DFT results

Calculations on orthorhombic Sr₂TaN₃ (space group Cmc2₁, no. 36) with DFT-r2SCAN yield a hull distance of 0.0 meV per atom, a cohesion energy of 5.68 eV/atom, a density ρ of 5.86 g/cm3 and a formation enthalpy with spin-orbit coupling of -1.356 eV/atom.
With DFT-r2SCAN, we obtain for monoclinic TlIrP₂S₇ (space group C2, no. 5) a hull distance of 46 meV per atom, a cohesion energy of 3.72 eV/atom, a density ρ of 4.33 g/cm3 and a formation enthalpy with spin-orbit coupling of -0.371 eV/atom.
With DFT-r2SCAN, we obtain for AgMgZnF6 (space group C2/c) a hull distance of 47 meV per atom, a cohesion energy of 3.80 eV/atom and a density ρ of 4.61 g/cm3.
With r2SCAN+rVV10, we obtain for tetragonal BaLa₂Se₄ (space group I4̄2d, no. 122) a hull distance of 0.0 meV per atom, a cohesion energy of 5.45 eV/atom and a density ρ of 6.13 g/cm3.
Calculations on weberite-type Na₂ZnAlF₇ with DFT-r2SCAN yield a hull distance of 7 meV per atom, a cohesion energy of 4.45 eV/atom and a density ρ of 3.44 g/cm3.
Calculations on Cu2MnSnTe2S2 (space group C2) with DFT-r2SCAN yield a hull distance of 72 meV per atom, a cohesion energy of 3.50 eV/atom, a density ρ of 5.26 g/cm3 and a formation enthalpy with spin-orbit coupling of -0.408 eV/atom.
With r2SCAN+U, we obtain for rhombohedral CoCr₂GeO₆ (space group R3, no. 146) a hull distance of 51 meV per atom and a density ρ of 5.62 g/cm3.
Calculations on triclinic Cs₂Sn₂Se₃ (space group P1̄, no. 2) with r2SCAN+rVV10 yield a hull distance of 66 meV per atom, a cohesion energy of 3.27 eV/atom, a density ρ of 4.61 g/cm3 and a formation enthalpy with spin-orbit coupling of -0.898 eV/atom.
Measurements on K2TaCl6 (Fm-3m) find a formation enthalpy of -1684 kJ/mol, or -1.939 eV/atom (powder, 298.15 K, National Bureau of Standards evaluation of thermochemical measurements). Measurements on K2TaCl6 (phase not stated) find a density of 3.017 g/cm³. With r2SCAN+rVV10, we obtain for K2TaCl6 (space group Fm-3m) a hull distance of 7 meV per atom, a cohesion energy of 3.96 eV/atom, a density ρ of 3.33 g/cm3 and a formation enthalpy with spin-orbit coupling of -1.952 eV/atom.
Calculations on LaPa3N6 (space group P21/m) with DFT-r2SCAN yield a hull distance of 0.0 meV per atom, a cohesion energy of 7.06 eV/atom, a density ρ of 9.99 g/cm3 and a formation enthalpy with spin-orbit coupling of -1.909 eV/atom.
Calculations on tetragonal CsCa₂Cr₂H₁₁ (space group I4/mmm, no. 139) with DFT-r2SCAN yield a hull distance of 0.0 meV per atom, a cohesion energy of 2.73 eV/atom and a density ρ of 2.70 g/cm3.
With r2SCAN+U, we obtain for RbAcCuO3 (space group C2/m) a hull distance of 10 meV per atom, a density ρ of 6.80 g/cm3 and a formation enthalpy with spin-orbit coupling of -2.193 eV/atom.
With r2SCAN+rVV10, we obtain for monoclinic Sr₂Ca₃As₄ (space group P2₁/c, no. 14) a hull distance of 0.0 meV per atom, a cohesion energy of 3.91 eV/atom and a density ρ of 4.14 g/cm3.
With DFT-r2SCAN, we obtain for rhombohedral SrSnF₆ (space group R3̄, no. 148) a hull distance of 14 meV per atom, a cohesion energy of 4.61 eV/atom, a density ρ of 5.05 g/cm3 and a formation enthalpy with spin-orbit coupling of -3.318 eV/atom.
With r2SCAN+rVV10, we obtain for monoclinic NbTcS₄ (space group Pm, no. 6) a hull distance of 0.0 meV per atom, a cohesion energy of 5.34 eV/atom and a density ρ of 4.82 g/cm3.
With DFT-r2SCAN, we obtain for Ba2CdTeO6 (space group R-3) a hull distance of 0.0 meV per atom, a cohesion energy of 4.62 eV/atom, a density ρ of 6.91 g/cm3 and a formation enthalpy with spin-orbit coupling of -2.163 eV/atom.
With r2SCAN+rVV10, we obtain for monoclinic CuGa₂(SeO₃)₄ (space group P2₁/c, no. 14) a hull distance of 0.0 meV per atom, a cohesion energy of 4.08 eV/atom and a density ρ of 4.61 g/cm3.
With r2SCAN+rVV10, we obtain for tetragonal Tl₂PtBrCl₅ (space group I4mm, no. 107) a hull distance of 3 meV per atom, a cohesion energy of 3.08 eV/atom, a density ρ of 6.11 g/cm3 and a formation enthalpy with spin-orbit coupling of -0.942 eV/atom.
When DyAlO3 (Pnma) is measured, the density is 7.702 g/cm³ (perovskite, from unit-cell volume). With DFT-r2SCAN, we obtain for orthorhombic dysprosium orthoaluminate (remark: 4f levels left out) a hull distance of 0.0 meV per atom and a density ρ of 7.78 g/cm3.
With DFT-r2SCAN, we obtain for tetragonal CaCoN (space group P4₂/mmc, no. 131) a hull distance of 0.0 meV per atom, a cohesion energy of 4.58 eV/atom and a density ρ of 4.20 g/cm3.
Calculations on RbInZrF6 (space group P-31c) with DFT-r2SCAN yield a hull distance of 81 meV per atom, a cohesion energy of 4.89 eV/atom and a density ρ of 4.08 g/cm3.
With r2SCAN+rVV10, we obtain for orthorhombic Rb₂PtTeSe (space group Imm2, no. 44) a hull distance of 16 meV per atom, a cohesion energy of 3.58 eV/atom, a density ρ of 6.03 g/cm3 and a formation enthalpy with spin-orbit coupling of -0.964 eV/atom.
Calculations on rhombohedral CdNi₄O₈ (space group R3̄m, no. 166) with r2SCAN+U yield a hull distance of 53 meV per atom and a density ρ of 5.20 g/cm3.
Calculations on orthorhombic RbCaI₃ (space group Cmcm, no. 63) with r2SCAN+rVV10 yield a hull distance of 0.0 meV per atom, a cohesion energy of 3.30 eV/atom, a density ρ of 4.11 g/cm3 and a formation enthalpy with spin-orbit coupling of -1.801 eV/atom.
Calculations on monoclinic TlNpBr₅ (space group C2/c, no. 15) with r2SCAN+rVV10 yield a hull distance of 51 meV per atom, a cohesion energy of 3.50 eV/atom, a density ρ of 5.79 g/cm3 and a formation enthalpy with spin-orbit coupling of -1.375 eV/atom.
Calculations on triclinic C₁₇H₁₆N₄S (space group P1̄, no. 2) with r2SCAN+rVV10 yield a hull distance of 202 meV per atom, a cohesion energy of 5.02 eV/atom and a density ρ of 1.40 g/cm3.
With DFT-r2SCAN, we obtain for monoclinic Li₃Y(BO₃)₂ (space group P2₁/c, no. 14) a hull distance of 0.0 meV per atom, a cohesion energy of 6.01 eV/atom and a density ρ of 3.08 g/cm3.
Calculations on RbNa2Ge2Br7 (space group Imm2) with r2SCAN+rVV10 yield a hull distance of 24 meV per atom, a cohesion energy of 3.01 eV/atom and a density ρ of 3.84 g/cm3.
Calculations on monoclinic Fr₂NaCoF₆ (space group C2/m, no. 12) with r2SCAN+U yield a hull distance of 0.0 meV per atom, a density ρ of 6.02 g/cm3 and a formation enthalpy with spin-orbit coupling of -2.722 eV/atom.
Calculations on rhombohedral In₃GaO₆ (space group R3̄, no. 148) with DFT-r2SCAN yield a hull distance of 20 meV per atom, a cohesion energy of 4.60 eV/atom and a density ρ of 6.94 g/cm3.
Calculations on monoclinic K₃Al(PO₄)₂ (space group C2/m, no. 12) with DFT-r2SCAN yield a hull distance of 2 meV per atom, a cohesion energy of 5.17 eV/atom and a density ρ of 3.10 g/cm3.
With DFT-r2SCAN, we obtain for rhombohedral In₆WO₁₂ (space group R3̄, no. 148) a hull distance of 7 meV per atom, a cohesion energy of 4.91 eV/atom, a density ρ of 7.55 g/cm3 and a formation enthalpy with spin-orbit coupling of -1.936 eV/atom.